Computed values

Crystal; Symmetry; System; Functional; Calculated E_gap [eV]; observed
Ca4GeAs; P4/mmm; -; HSE06; 0.00; -
In3AlN4; Cm; -; HSE06; 1.41; -
Lu2Ru1.75Ti0.25O7; Fd-3m; chemically disordered alloy; HSE06; 1.65; -
Si6CSn2Ge3; C2; (001) biaxial strain, ε = +1.6%; HISS; 0.74; -
Ba2Au; C2/m; -; HSEsol+SOC; 0.00; -
Ba4AgSe3; Pmmm; -; HSE06; 0.00; -
hexagonal yttrium oxysulfide; P-3m1; -; HSE06; 4.14; band gap 4.6 eV
ZnSeF(100) slab; C2; 13.6 Å thick film; HSE06; 2.34; -
CdZnInSbTe2; Cc; -; HSE06; 1.29; -
TaIrSi; F-43m; -4.5% [111] uniaxial strain, lateral dimensions fixed; DSH; 1.13; -
Ba3SeS2; Immm; -; HSE06; 2.96; -
Rb2AgU2S6; C2/m; -; HSE06; 0.53; -
Mo3Ir; Pm-3n; at 7.5 GPa; HSEsol; 0.00; Mo3Ir (Pm-3n) at ambient pressure: band gap 0 eV (a metal, no gap)
Li2HgSiS3Se; Cm; Cm configuration, 50% heteroatomic pairs; SCAN0; 3.95; -
MgHgSn2P4; I-4; -; HSE06; 1.29; -
U3TiGe5; P63/mcm; -; r2SCAN; 0.00; -